LaS2 in Pnma, no. 62, at 600 K | DFT (r2SCAN) | lattice thermal conductivity (k_L): 1.5 W/mK | lattice thermal conductivity κ_l in the absence of isotopic disorder: 1.5 W/mK | phonon thermal conductivity κ_ph in grains of size 100 nm: 1.3 W/mK | lattice heat diffusivity: 0.85 mm²/s | isochoric volumetric heat capacity: 1.74 MJ/(m³ K) | heat-capacity-weighted mean anharmonic linewidth relative to frequency (%): 4.1
Ni2Rh4Sn2B in I4/mmm | DFT (r2SCAN) | electric field gradient V_zz at Sn: -3.68 ×10²¹ V/m² | η of the EFG at Sn: 0.00 | electric field gradient V_zz at B: 0.33 ×10²¹ V/m² | η of the EFG at B: 0.00 | absolute value of eQV_zz/h at the boron nucleus: 0.326 MHz | highest ν_NQR(B): 0.163 MHz
RbKGa3 in I4/mmm | DFT (r2SCAN) | E above hull: 6 meV atom⁻¹ | atomization energy per atom: 2.24 eV atom⁻¹ | crystallographic density D_x: 3.89 g/cm³
Bi2Se (0001) in P-3m1, no. 164, outermost layer Se, subsurface Bi | r²SCAN+rVV10 | work function φ: 5.00 eV
wolframite-type ScNbO4 in P2/c | DFT (r2SCAN) | crystallographic density D_x: 4.80 g/cm³ | decomposition energy ΔE_d (compound minus competing phases): -54 meV atom⁻¹ | atomization energy per atom: 6.98 eV atom⁻¹
melt-quenched amorphous B19Co72Ga9 | DFT (r2SCAN) (remark: a learned potential made the glass) | dens.: 8.338 g/cm³ | average number of nearest neighbors per atom: 12.09 | average bond distance: 2.426 Å | formation energy per atom: 0.017 eV atom⁻¹
Sc3Sb2Te in Immm, Sc migration by the vacancy mechanism, path: the easiest | r²SCAN+rVV10 on a learned potential's paths | E_m: 1.88 eV
TeSeO4 in P21, (100) surface | r²SCAN+rVV10 | surface energy: 0.42 J/m^2
Ca2CrN2 in C2/m, no. 12 | optB88-vdW | average DOS within approximately ±0.2 eV of the Fermi level: 0.365 states/eV per atom
K2MgBeAs2 in Ibam, no. 72 | DFT (r2SCAN) | electron band mass: 0.22 m₀
Cu2ZnSiSe2S2 in C2, no. 5, N-for-S substitution (NS) | r²SCAN with HSE06 band edges (remark: further charges may be stable) | acceptor level (0/-1) above E_v: 0.59 eV | acceptor level (0/-1) below E_c: 1.47 eV
SrAl2Si2 in P-3m1, no. 164 | DFT (r2SCAN) | DOS-weighted average phonon frequency ω_av: 233 cm⁻¹ | θ_D (from mean phonon frequency): 447 K | largest gap in the vibrational density of states (VDOS): 28 cm⁻¹ | zero-point vibrational energy (ZPVE): 43.4 meV atom⁻¹ | specific heat at constant volume at 298 K: 0.560 J/g·K
Y2Zn16Si in R3m | DFT (r2SCAN) | imaginary part of the dielectric constant due to interband transitions at 3 eV: 23 | imaginary part of the dielectric constant due to interband transitions at 5 eV: 5.5
Pd6InGe in P4/mmm, no. 123 | DFT (r2SCAN) | density of states at the Fermi energy: 0.67 per eV per atom
Zr2Ru4Ga3 in C2/m, no. 12 | DFT (r2SCAN) | modulus of rigidity: 57.2 GPa | elastic modulus: 156 GPa | Poisson ratio: 0.36 | crystallographic density D_x: 9.49 g/cm³ | K: 188 GPa | universal anisotropy: 2.3
Y4AsPSe2 in P2/m, no. 10 | DFT (r2SCAN) | resistivity temperature coefficient α at 300 K: 0.37 % per K | resistivity ρ at T = 77 K: 2.9 uOhm cm | electrical resistivity ρ at 300 K of a 8 nm wire oriented along the most favourable of the three axes: 40 uOhm cm | current-weighted carrier mean free path ℓ (300 K): 9.5 nm | Drude relaxation time at 300 K: 12 fs | Wiedemann–Franz estimate of κ_e at T = 300 K: 37 W/mK
GaAsSb (6.25% Sb)/Ge heterostructure on a (110) Ge substrate | HSE06 + spin-orbit coupling (remark: this method failed a lab check: barrier for electrons) | conduction band offset ΔE_c (positive if lower in the first layer): 0.032 eV
AgInTe2 in I-42d, no. 122 | N12-SX | volume per atom: 34.2 Å³ per atom [lab value: volume 33.02 Å³/atom (diffraction)]
NiSi2 in Fm-3m, no. 225, -1.5% biaxial strain in the (001) plane | SevenNet-l3i5 (machine-learned potential) | lowest optical phonon frequency at Γ (imaginary shown as negative): 250.3 cm⁻¹
Y2TiPd6 in P6/mmm, no. 191 | PBEsol+DMFT | max. long-lived d moment (PM state): 0.520 μ_B | largest instantaneous d-shell magnetic moment: 1.717 μ_B | QP mass enhancement: 1.232
KEuIrH6 in F-43m, no. 216 | DFT (r2SCAN) | volume per atom: 12.6 Å³ per atom
CaF2(110) [Fm-3m]/LiBr(110) [Fm-3m] stack, fit 2 | r²SCAN+rVV10 with HSE06 band edges | valence band offset ΔE_v (positive if lower in the substrate): -4.67 eV | conduction band offset ΔE_c (positive if lower in the substrate): -1.31 eV
Sr2Pd4InSn in P-3m1 | DFT (r2SCAN) | Sr 4d PDOS at E_F (states/eV/Sr atom): 0.34 | Pd 4d PDOS at E_F (states/eV/Pd atom): 0.23 | In 5s PDOS at E_F (states/eV/In atom): 0.061 | In 5p PDOS at E_F (states/eV/In atom): 0.65 | Sn 5s PDOS at E_F (states/eV/Sn atom): 0.032 | Sn 5p PDOS at E_F (states/eV/Sn atom): 0.76
BaFeAl4 in Pmma | DFT (r2SCAN) | ρ × λ (worst axis): 64.3 ×10⁻¹⁶ Ω m²
CuBS2 in I-42d, F on S's site | r²SCAN with HSE06 band edges | number of unpaired spins in charge state +1: 0.00 | number of unpaired spins in charge state 0: 1 | number of unpaired spins in charge state -1: 0.00
CsHgIBr2 in P2_1/m, no. 11 | r²SCAN+rVV10 | electron effective mass along a direction 4° from the reciprocal axis c*: 0.37 m₀ | electron effective mass along a direction 4° from [100]: 0.49 m₀ | electron effective mass along the b axis: 0.86 m₀
Al5As3S3 in Pmm2 | Boltzmann equation in r²SCAN | coherence fraction κ_C/(κ_P + κ_C) at 300 K from r2SCAN BTE calculations: 0.34 % | highest-to-lowest directional ratio of lattice thermal conductivity κ_l at 300 K obtained by solving the BTE with r2SCAN force constants: 2.72 | minimum over directions of the lattice thermal conductivity κ_l at 300 K from r2SCAN Boltzmann transport: 12.53 W/mK | mean relative spectral width of the phonon modes at 300 K from Boltzmann transport theory at the r²SCAN level: 0.58 % | average κ_L at 300 K (BTE, r2SCAN): 21.99 W/mK | average lattice thermal conductivity at 300 K for a grain size of 20 nm (r2SCAN): 4.04 W/mK
Al2Sn3F12 in P-3m1, no. 164 | DFT (r2SCAN) | volume per atom: 13.6 Å³ per atom
α-As2Te3 | hybrid DFT (HSE06) | computed direct gap E_g^dir: 0.79 eV [lab value: band gap 1.0 eV (monoclinic, 0 K)]
PdSbAs in P2_13, no. 198 | DFT (r2SCAN) | Pd 4d orbital occupancy per atom: 9.1 | occupied Pd 4d band centre relative to E_F: -3.90 eV | Sb 5s orbital occupancy per atom: 1.7 | occupied Sb 5s band centre relative to E_F: -9.24 eV | Sb 5p orbital occupancy per atom: 3.1 | occupied Sb 5p band centre relative to E_F: -3.26 eV
zinc-blende GaAs in F-43m, S on As's site next to a vacancy of As | hybrid DFT (HSE06) (remark: S_As–v_As can rearrange into a lower defect) | magnetic moment (q = +2): 0 μ_B
Sr2Ni7P4 in Pmn21 | DFT (r2SCAN) | ρ × λ (worst axis): 48.0 ×10⁻¹⁶ Ω m²